Computed values

When Ba3Cu4As4 (C2/m) is calculated with r2SCAN meta-GGA, the Fermi-level DOS projected onto Ba 5d orbitals (per eV per Ba atom) is 0.26, the Fermi-level DOS projected onto Cu 3d orbitals (per eV per Cu atom) is 0.062, the Fermi-level DOS projected onto As 4s orbitals (per eV per As atom) is 0.007 and the Fermi-level DOS projected onto As 4p orbitals (per eV per As atom) is 0.11.
When a 2D sheet of CuAsO2 (#2) (2L) is calculated with HSE06+D3(BJ), the computed energy band gap is 2.7 eV.
We ran r2SCAN meta-GGA on Zr3Pt2CuAl3 (#189) and found that its Fermi-level DOS projected onto Zr 4d orbitals (per eV per Zr atom) is 0.93, its Fermi-level DOS projected onto Pt 5d orbitals (per eV per Pt atom) is 0.20, its Fermi-level DOS projected onto Cu 3d orbitals (per eV per Cu atom) is 0.084 and its Fermi-level DOS projected onto Al 3p orbitals (per eV per Al atom) is 0.22.
When hole carriers in Cd2SnO4 (#55) is calculated with HSE06 with spin–orbit coupling, the maximum power factor per unit relaxation time (PF/τ) at 300 K is 22 ×10¹⁰ W/(m K² s), the maximum power factor per unit relaxation time (PF/τ) at 600 K is 37 ×10¹⁰ W/(m K² s) and the maximum power factor per unit relaxation time (PF/τ) at 900 K is 42 ×10¹⁰ W/(m K² s).
When HgAsSb (#156) ((0001)-plane biaxial strain: -1%) is calculated with HSE06 hybrid DFT, the computed energy band gap is 0.0 eV.
We ran PET-OMat-S+D3(BJ) (machine-learned potential) on Sr5Se4Te (Immm) and found that its lowest optical-branch frequency at the BZ center (negative for an imaginary mode) is 54.18 cm⁻¹.
When Ag4S3O3 (#1) ((100)-plane biaxial strain: -2%) is calculated with HSE06 hybrid DFT, the computed energy band gap is 1.0 eV.
When YCu2As2 (P-3m1) is calculated with PET-OMat-S (machine-learned potential), the C44 is 23.45 GPa, the ν (Hill average) is 0.341, the longitudinal acoustic velocity (polycrystalline average) is 4.503 km s⁻¹, the polycrystalline shear wave velocity is 2.213 km s⁻¹ and the elastic Debye temperature θ_D is 278.2 K.
When hcp Ru (#194) is calculated with rev-vdW-DF2, the longitudinal velocity of sound is 6.96 km s⁻¹, the shear wave velocity is 4.06 km s⁻¹ and the θ_D is 561 K. In the lab, it shows a longitudinal speed of sound of 6530 m/s, a transverse speed of sound of 3.93 km/s (single crystal, 295 K) and a Debye temperature of 600 K (hexagonal, approximate).
We ran r2SCAN meta-GGA on K3Mg2SbO6 (#12) and found that its E_g (r2SCAN, no SOC) is 4.00 eV.
When NiPd2Bi4 (#12) is calculated with r2SCAN meta-GGA, the formation energy is -0.2 eV/atom.
We ran r2SCAN+U on RbMn2PuI8 (#147) and found that its n(Rb 4p) per atom summed over filled states is 6.0, its Rb 4p-band center vs. VBM (occupied states) is -10.78 eV, its n(Mn 3d) per atom summed over filled states is 5.2, its Mn 3d-band center vs. VBM (occupied states) is -3.94 eV, its n(Pu 6d) per atom summed over filled states is 2.0 and its n(Pu 5f) per atom summed over filled states is 5.3.